Calculated properties

vacancy-ordered double perovskite Rb2TeCl6 by r²SCAN+rVV10 => me* (DOS) 1.5 mₑ, electron effective density of states (Nc) at 300 K 4.4e+19 cm⁻³, spacing of the two lowest CBs 0.91 eV, mh* 2.0 mₑ, density of states effective mass of holes 8.5 mₑ, hole effective density of states (Nv) at 300 K 6.3e+20 cm⁻³
EuH2 [Pnma] by r²SCAN => linear pressure coefficient of Eg -15.2 meV/GPa, theoretical volume deformation potential of the band gap aV 0.68 eV, theoretical V(∂Eg^dir/∂V) 0.63 eV, normalized volume derivative of the magnetic moment, (V/M)(dM/dV) 0.00, bulk modulus under hydrostatic loading 44.8 GPa; vs lab value: bulk modulus 39.9 GPa (powder, compression in helium)
LiNbO3-type LiReO3 by r²SCAN => abs(m_spin) on Re (SOC) 0.53 μB
NbNi2Ir [P4/mmm, #123] by r²SCAN => g(EF) 0.33 per eV per atom